Computed values

[DFT-r2SCAN] TiCuGa2 in P4/mmm: shear modulus = 75.2 GPa, Young's modulus = 189 GPa, Poisson ratio = 0.26, density = 7.31 g/cm³, hydrostatic bulk modulus = 131 GPa, universal anisotropy index = 0.13
[DFT-r2SCAN] orthorhombic SrBiO₂Br in Cmcm: highest phonon frequency = 583 cm-1, highest longitudinal phonon frequency at gamma = 583 cm-1, mean phonon frequency = 221 cm-1, Debye temperature of the mean phonon frequency = 424 K, widest phonon gap = 27 cm-1, zero point energy = 41.1 meV/atom
[DFT-HSE06] hexagonal samarium(III) hydride in P3̄c1, free carriers (electrons): Seebeck coefficient at 300 K (doping 1e+18 per cm³) = -385 μV/K, Seebeck coefficient at 300 K (doping 1e+19 per cm³) = -196 μV/K, Seebeck coefficient at 300 K (doping 1e+20 per cm³) = -59 μV/K
[r2SCAN+U] rhombohedral NaIn₂VF₆ in R3̄m: Curie Weiss temperature = -0.83 K
[r2SCAN+D3(BJ)-ATM+SOC] tetragonal ScPd₂Ag in P4/mmm: density of states within about 0.2 eV of the Fermi level = 0.351 states/eV per atom, mean Fermi velocity = 2.543 10⁵ m/s
[r2SCAN + SOC] orthorhombic MnPdRhS₄ in Imma: spin magnetisation = 0.25 T
[DFT-r2SCAN] tetragonal Sr₂AuIn in P4/mmm: colour CIELAB (L*) = 76, colour CIELAB (a*) = 5, colour CIELAB (b*) = 3, colour CIELAB (C*) = 6
[DFT-HSE06] triclinic CuMg₂WO₆ in P1: sizes of the largest moments within atomic spheres (Cu) = 0.73 μB
[r2SCAN+U+rVV10] triclinic PbInTiI₆ in P1: magnetic moment = 0.11 μB per atom
[r2SCAN+rVV10] monoclinic Na₂Pb₃US₆ in C2/m: hole mass (at 5° from a) = 8.6 m_e, hole mass (at 5° from the normal to the ab plane) = 12 m_e, hole mass (along b) = 18 m_e
[DFT-r2SCAN] monoclinic Ca₂CuWO₆ in P2₁/c: gap slope with pressure = -13.0 meV/GPa, calculated gap slope with log volume = 1.90 eV, calculated least direct gap slope with log volume = 1.73 eV, log moment slope with log volume = -0.04, hydrostatic bulk modulus = 146 GPa
[r2SCAN shifted to the HSE06 gap] trigonal Cs₃Hg₂CdF₉ in P3̄m1: onset of direct absorption at 1 per μm = 5.09 eV, calculated onset above band gap = 1.89 eV, onset of direct absorption at 10 per μm = 5.55 eV, direct absorption at 589 nm = 0.00 per μm, efficiency of an ideal solar cell 0.5 μm thick by direct absorption = 0.3 %
[DFT-HSE06] trigonal Cd₅Te₄Se in P3m1: calculated least direct gap = 1.17 eV, calculated band gap with spin-orbit coupling = 0.87 eV, calculated least direct gap with spin-orbit coupling = 0.87 eV; vs experiment: Cd5Te4Se (alloy, F-43m): band gap 1.43 eV (photoluminescence)
[r2SCAN + SOC] tetragonal Ag₂BeSnTe₄ in I4̄2m (remark: The undoped crystal's own electrons and holes change the coefficient by 10 μV/K or more up to 10²⁰ per cm³ at 300 K, up to 10²⁰ at 600 K and up to 10²¹ at 900 K, and the second set's often at heavier doping and lower temperature too. Those values, of which some even have their sign reversed, hang on the overlap, and on giving electrons and holes the same relaxation time. r2SCAN can close a real gap): undoped conductivity over relaxation time (300 K) = 8.5 ×10¹⁸ per Ω m s, undoped conductivity over relaxation time (600 K) = 12 ×10¹⁸ per Ω m s, undoped conductivity over relaxation time (900 K) = 16 ×10¹⁸ per Ω m s
[r2SCAN with HSE06 band edges] chalcopyrite silver gallium disulfide in I4̄2d, V_S defect, under the most favorable growth conditions for the defect: formation energy with Fermi level in mid gap = 1.56 eV
[r2SCAN+rVV10] monoclinic CaAl₂(NH₂)₈ in Pc: energy above hull = 6 meV/atom, cohesive energy = 3.81 eV/atom, density = 1.56 g/cm³
[r2SCAN+rVV10] Pmc21 AlGaN2(010) [wurtzite (10-10)] on P42/mnm SnO2(110): work of separation = 1.41 J/m², shortest distance across = 1.83 Å, interface dipole = -1.06 eV
[DFT-r2SCAN] Hf3Zr2Mn in Cmmm: colour CIELAB (L*) = 79, colour CIELAB (a*) = 1, colour CIELAB (b*) = -1, colour CIELAB (C*) = 1
[DFT-r2SCAN] cubic zirconium(IV) molybdate in P2₁3: formation energy = -2.53 eV per atom
[DFT-r2SCAN] tetragonal Mo₄MnSiB₂ in I4/mcm: quadrupole coupling size (Mn) = 7.36 MHz, highest NQR line (Mn) = 1.99 MHz, field gradient Vzz (Si) = 1.77 ×10²¹ V/m², field gradient's asymmetry (Si) = 0.03, field gradient Vzz (B) = 0.47 ×10²¹ V/m², field gradient's asymmetry (B) = 0.94
[DFT-r2SCAN] monoclinic TiWN₃ in Cm: density = 9.32 g/cm³, cohesive energy = 6.43 eV/atom, states at Fermi level = 0.12 per eV per atom
[r2SCAN+rVV10] orthorhombic TlAg₂AsSe₄ in I222: plasma frequency = 0.24 eV, rms Fermi velocity = 1.87 ×10⁵ m/s, lowest plasma frequency = 0.22 eV, highest plasma frequency = 0.25 eV
[r2SCAN with HSE06 band edges] orthorhombic Cu₃AsS₄ in Pmn2₁, As_Cu defect, Wyckoff 2a (0, 0.16, 0), at the chemical potential limit that most favors the defect (remark: further charges may be stable): formation energy with Fermi level at valence band top (charge 0) = 2.11 eV
[r2SCAN with HSE06 band edges] SrAl2O4 in P21, Cr on Al's site, site 2a at 0.22 0.32 0.71, in the growth that favours it most: formation energy with Fermi level at valence band top (charge +3) = -3.33 eV, formation energy with Fermi level at valence band top (charge +2) = -3.17 eV, formation energy with Fermi level at valence band top (charge +1) = -1.84 eV, formation energy with Fermi level at valence band top (charge 0) = 1.86 eV, formation energy with Fermi level at valence band top (charge -1) = 6.84 eV, formation energy with Fermi level at valence band top (charge -2) = 12.88 eV